ordered HgS₀.₅Te₀.₅ [#156] by PBE0 => computed energy band gap 0.00 eV
double perovskite caesium silver indium bromide by WC (remark: doubtful: the gap is so narrow that the bands may be crossed or inverted) => computed energy band gap 0.10 eV; vs lab value: optical gap 2.36 eV (powder, diffuse reflectance)
Y2Mn3Cu [P63/mmc] by r2SCAN+rVV10 => computed energy band gap 0.00 eV
RaLaAgCl6 [P-6] by HSE06 => computed energy band gap 5.26 eV
marcasite-type iron diselenide [#58] by GW (G0W0 from PBE) => computed energy band gap 0.62 eV; vs lab value: band gap 0.9 eV
Sr, (10-10) film, about 7 Å thick, with Ca for the outermost Sr by vdW-DF2 => computed energy band gap 0.00 eV
Li₇Si₂O₁₀As [#8] by HSE06 => computed energy band gap 6.66 eV
Th7C5 [Immm] by r2SCAN => computed energy band gap 0.00 eV
BaF2 [P42/mnm] by HSE06 => computed energy band gap 7.91 eV; vs lab value: BaF2 (Fm-3m): band gap 10.5 eV
wurtzite InN [P63mc], +3% biaxial strain in the (0001) plane, other dimensions held by r2SCANh => computed energy band gap 0.42 eV; vs lab value: unstrained InN (P63mc): band gap 0.7 eV (photoluminescence)
rock-salt strontium monotelluride, +1.2% biaxial strain parallel to (110) by PBE => computed energy band gap 1.75 eV; vs lab value: unstrained SrTe (Fm-3m): smallest direct gap 3.6 eV (optical spectroscopy)
Bi₂PbCs₂Te₅ [#160] by HSE06 => computed energy band gap 1.24 eV
GaInZn₄O₇ [#194] by HSE06 => computed energy band gap 2.82 eV; vs lab value: GaInZn4O7 (amorphous): optical gap 2.85 eV (298 K, nominal target composition, film Zn content differs, Tauc plot)
iodic anhydride [#14] by HSE06 => computed energy band gap 4.04 eV
AlMgSe₂I [#10] by B3LYP => computed energy band gap 2.39 eV
BiSb₃O₆ [#1] by HSE06 => computed energy band gap 3.27 eV
NaI [Fm-3m] by DD-r2SCANH with spin-orbit coupling => computed energy band gap 5.82 eV; vs lab value: band gap 5.8 eV
Al₂ScYO₆ [#155] by HSE06 => computed energy band gap 5.79 eV
AlYLa₂O₆ [#123] by HSE06 => computed energy band gap 3.23 eV
WTi₄C₅ [#166] by r2SCAN => computed energy band gap 0.00 eV
Al2B2N3As [R3m], at 2 GPa by PBE+D4 => computed energy band gap 0.00 eV
Be₂CaGe₂ [#129] by r2SCAN => computed energy band gap 0.00 eV
GaLiSi₂O₆ [#5] by r2SCAN => computed energy band gap 5.18 eV
RbCsSe [#129], 1/1 superlattice by PBEsol => computed energy band gap 1.82 eV